DFT results

r2SCAN gives W3V3B4 in Amm2 a density of states at the Fermi energy of 0.46 per eV per atom.
r2SCAN+rVV10 with HSE06 band edges predicts that Re(0001) on a LiNbO3(11−20) substrate has an n-type barrier height of 1.24 eV.
r2SCAN predicts that AlIn2TiO6 in R3 has a net magnetization of 0.09 μ_B/atom.
r2SCAN+rVV10 gives non-crystalline Sn0.64Ga0.27Mg0.09O1.775 (remark: a learned potential made the glass) a volumetric mass density of 6.057 g/cm³, a Young modulus of 126.775 GPa, a mean cationic coordination number ⟨CN⟩ of 5.479, a mean bond length ⟨d⟩ of 2.025 angstrom and a per-atom formation energy of -1.883 eV atom⁻¹.
r2SCAN gives La3B2N4 in Immm a heat of formation of -1.52 eV atom⁻¹.
r2SCAN predicts that Sn6H16O4P2 in P-1 (+0.75% biaxial strain parallel to (100)) has a directionally averaged hole effective mass (harmonic mean) of 1.381 m₀.
r2SCAN predicts that Mg6CaSr2 in P6/mmm has an ε2^inter(0.5 eV) of 100, an ε2^inter(0.75 eV) of 52, an ε2^inter(1 eV) of 29, an ε2^inter(1.25 eV) of 18, an ε2^inter(1.5 eV) of 9.1 and an ε2^inter(2 eV) of 7.5.
r2SCAN predicts that SnAu2Mg in Pm has a heat of formation of -0.32 eV atom⁻¹.
r2SCAN gives Nb4Ba3O12 in Im-3m an occupation n_5p per Ba atom of 5.9, a normalized first moment of the occupied Ba 5p projected density of states about EF of -13.15 eV, an occupation n_4d per Nb atom of 2.7, a normalized first moment of the occupied Nb 4d projected density of states about EF of -5.60 eV, an occupation n_2p per O atom of 4.9 and a normalized first moment of the occupied O 2p projected density of states about EF of -5.07 eV.
r2SCAN gives GaAu8 in Immm a D(EF) with spin-orbit interaction of 0.30 per eV per atom.
r2SCAN gives Al4FeSc in Pmma (remark: The state that began with all its spins parallel has moments of quite other sizes, and lies 18 meV per spin above this order in r2SCAN, which is far less than in the model. So its spins don't follow the model, and none of these values can be relied on) a Neel temperature of 341 K, a T_ord (mean field) of 421 K, a magnon band width of 357 meV and a speed of the fastest magnons of 130 km/s.
r2SCAN+rVV10 with HSE06 band edges predicts that P4/mmm TiAlN2(001) [rock salt (100)] on Imma Zn2SnO4(010) [spinel (110)] (remark: this method failed a lab check: a barrier's change between two metals on one substrate) has an n-type barrier height of -0.23 eV and a p-type barrier height of 3.05 eV.
PBEsol gives Mo3Al2C in P4132 a ρ_calc of 7.41 g/cm³, an E_compound − E_competing phases of 53 meV/atom and an electronic density of states at the Fermi level N(EF) of 0.64 per eV per atom.
r2SCAN+U and HSE06 predicts that MnSr2Si2O7 in P-42_1m has a static εr of 8.8. In experiments on it, the static permittivity is 8.8 (polycrystal, microwave measurement).
r2SCAN with HSE06 band edges gives P_Si in orthorhombic Cu8SiSe6 (under the most favorable growth conditions for the defect) (remark: By its imaginary polar vibration the perfect crystal would distort at 0 K, and these numbers are for the undistorted form) a ΔHf (EF = E_VBM + Eg/2) of 0.94 eV.
r2SCAN gives Mg2Ni2AgZn5 in P4/mbm a width of the hyperbolic frequency range of 0.00 eV and an average interband ε₂ between 800 and 2500 nm of 52.
r2SCAN+rVV10 with HSE06 band edges predicts that cubic ZnSe(100) with a bcc Cr(100) overlayer, coincidence cell 2 (remark: this method failed a lab check: a barrier's change between two metals on one substrate) has an n-type barrier height of 1.37 eV and a p-type barrier height of 0.971 eV. In the lab, Cr on ZnSe shows a Schottky barrier for electrons of 1.26 eV (Cr/Au contact, vapour-phase-grown ZnSe).
r2SCAN shifted to the HSE06 gap with spin–orbit coupling gives K2AgBi in Cmcm a n (E ∥ a, λ = 589 nm) of 2.93, a nb(589 nm) of 4.49 and a refractive index nc at 589 nm of 3.63.
r2SCAN predicts that AgAuBr2F3 in P-1 has an average partial charge on silver by Bader partitioning of 1.07 e, an average partial charge on gold by Bader partitioning of 1.05 e, an average partial charge on bromine by Bader partitioning of -0.15 e and an average partial charge on fluorine by Bader partitioning of -0.61 e.
r2SCAN predicts that Ga2InBP4 in R3m (in the unit cell of InGa2BAs4) has a lowest ω_opt(Γ) (< 0 if imaginary) of 57.15 cm^-1.
r2SCAN predicts that Co11Lu3B4 in P6/mmm has a local magnetic moment on B of -0.03 μ_B.
r2SCAN predicts that CrTaHf in Imma has a net magnetization of 0.00 μ_B/atom.
r2SCAN predicts that Tl2CaIrO6 in P21/c has a magnetic polarization J of 0.10 T and an electron spin polarisation at εF of -78 %.
r2SCAN+rVV10 predicts that La4ZrN4 in R-3m has a real part of the relative permittivity at 633 nm of -0.85 and an imaginary dielectric function ε2(633 nm) of 3.4.